| Compound | Symmetry | Case | Functional | Remark | Result | measured |
|---|---|---|---|---|---|---|
| BC2P | No. 122 | temperature: 300, grain: 20 | DFT-r2SCAN | - | maximum directional lattice thermal conductivity at 300 K from the Boltzmann transport equation with r2SCAN 408.42 W/(m·K); isotopically pure average lattice thermal conductivity at 300 K (r2SCAN, BTE) 431.97 W/(m·K); four-phonon contribution to the total scattering rate of heat-carrying phonons at 300 K (BTE, r2SCAN) 0.8 %; phonon mean free path at which the normalized cumulative κ_L reaches 0.5 (BTE with r2SCAN, T = 300 K) 513.7 nm; lattice thermal conductivity along the a axis at 300 K from the Boltzmann transport equation with r2SCAN 387.58 W/(m·K); lattice contribution to the thermal conductivity along b at 300 K (Boltzmann transport, r2SCAN meta-GGA) 387.58 W/(m·K) | - |
| AgCl | P63mc | - | WC | without LO-TO splitting | highest-frequency Γ mode without LO–TO splitting 211 cm^-1 | AgCl (Fm-3m): highest zone-centre phonon 119 cm⁻¹ (25 K, far-infrared reflection) |
| AgBa4Bi | No. 15 | - | DFT-r2SCAN | - | number of electrons in occupied 6p states per Bi atom 4.9; bismuth 6p band centre (filled states only, Fermi level at zero) -2.11 eV | - |
| NaMgFeF6 | P321 | - | DFT-HSE06 | - | computed direct gap E_g^dir 6.20 eV | - |
| Li3S6Tb2Y | No. 12 | - | DFT-r2SCAN | - | hole effective mass m_h* normal to the (001) plane 0.45 mₑ; m_h* (∥ a) 2.2 mₑ; hole effective mass along [010] 2.3 mₑ | - |
| Ca2PtRhSi2 | No. 115 | superlattice, 1/1 stacking | LAK | - | average DOS within approximately ±0.4 eV of the Fermi level 0.521 states/eV per atom | - |
| a-Al-Ca-Si-O (cation ratio Al:Ca:Si = 52:35:13) | - | - | r2SCAN+rVV10 | a learned potential made the glass | material density 2.890 g/cm³; Young's modulus of elasticity 96.639 GPa; average cation coordination 4.839; bond length (mean) 2.033 Å; energy of formation from the elements -3.253 eV atom⁻¹ | - |
| Pbcn BiVO4(010) on I41/a CaWO4(001) | - | - | r2SCAN+rVV10 | - | work of separation 1.27 J/m^2; shortest film–substrate distance 2.48 Å; interface dipole potential 0.31 eV | - |
| Co2Mn | No. 65 | - | DFT-r2SCAN | - | manganese 3d density of states at the Fermi energy per eV per manganese atom 0.18; cobalt 3d density of states at the Fermi energy per eV per cobalt atom 0.19 | - |
| FH3O4S | No. 62 | - | r2SCAN+rVV10 | - | rate of change of the band gap with pressure 96.2 meV/GPa; computed hydrostatic deformation potential of the gap (dE_g/dlnV) -1.55 eV; computed slope of the minimum direct gap vs. ln(V/V_0) -1.61 eV; K 16.1 GPa | - |
| Ti2Sn3 | Cmce | (101) surface, ending in 2 Sn over Ti | DFT-r2SCAN | - | direction-averaged surface stress (tensile positive) 1.6 N/m | - |
| langasite-type Al3Ca3O14Si2Ta | - | - | a hybrid's calculation of manganese's light (HSE06 ΔSCF on r2SCAN+U's structure, scaled to measurement) | - | E_em(Mn²⁺) 2.048 eV | - |
| TbMnSb2 | P4/nmm | +2.4% biaxial strain in the (001) plane | HISS | - | computed bandgap 0.00 eV | - |
| W2Ru5Ag | Amm2 | - | DFT-PBEsol | - | average DOS within approximately ±0.2 eV of the Fermi level 0.784 states/eV per atom; VRH shear modulus G 158.1 GPa; polycrystalline Young's modulus (Hill) 404.9 GPa; isotropic Poisson ratio (VRH) 0.281; longitudinal wave speed c_L in a polycrystal 6.004 km s⁻¹; v_t (polycrystal) 3.314 km s⁻¹ | - |
| Mg3Rh2Ag | P4/mmm | - | DFT-r2SCAN | - | mean Bader charge on magnesium atoms 1.58 e; mean Bader charge on rhodium atoms -1.79 e; mean Bader charge on silver atoms -1.14 e | - |
| RbLaSe4 | P4/nbm | - | r2SCAN+rVV10 | - | atomic volume 29.9 Å³ per atom | - |
| B2Ru5SnTa2 | No. 127 | - | DFT-r2SCAN | - | electric field gradient V_zz at B 0.27 ×10²¹ V/m²; η of the EFG at B 0.64; magnitude of C_Q(B) 0.262 MHz; position of the highest-frequency peak in the boron NQR spectrum 0.140 MHz | - |
| rhombohedral Sb2Se3 | - | - | DFT-HSE06 | - | computed bandgap 0.32 eV | Sb2Se3 (orthorhombic, Pnma): band gap 1.2 eV (0 K, approximate) |
| enstatite (MgO3Si) | - | - | NEVPT2 | - | Ni²⁺ ³A_2 → ³T_2 transition energy 1.054 eV; Ni²⁺ ³T_1(F) absorption band energy 1.79 eV; Ni²⁺ ³T_1(P) band position 3.39 eV | - |
| CCaFKO3 | No. 187 | - | DFT-r2SCAN | - | elastic constant C11 110 GPa; elastic constant C12 37.1 GPa; elastic constant C13 29.5 GPa; elastic constant C33 123 GPa; elastic constant C44 22.1 GPa | - |
| Ca2Ge | No. 62 | - | revTPSS | - | lattice constant a 7.603 Å; b lattice parameter 4.838 Å; c 9.015 Å | a = 7.734, b = 4.834, c = 9.069 Å (diffraction, on the paper's own axes) |
| Mn2FeTaO6 | R3 | Ag substituting for Mn (site 1 of 2), 1 in 8 | DFT-PBEsol | - | net magnetic moment of the simulation cell (spin only) 16 μB; largest local magnetic moment (spin contribution) 4.018 μB | - |
| Br10Ca3Fr4 | No. 139 | - | r2SCAN+rVV10 shifted to the HSE06 gap | - | long-wavelength index of refraction 1.74; high-frequency relative permittivity 3.02; refractive index n (λ = 589 nm) 1.77; optical birefringence (λ → ∞) 0.004; birefringence at 589 nm 0.004; Abbe number 36 | - |
| ClKO2Se | No. 11 | - | DFT-r2SCAN | - | ⟨V_Bader⟩(K) 21.5 Å³; ⟨V_Bader⟩(Se) 17.6 Å³; ⟨V_Bader⟩(Cl) 31.6 Å³; ⟨V_Bader⟩(O) 19.7 Å³ | - |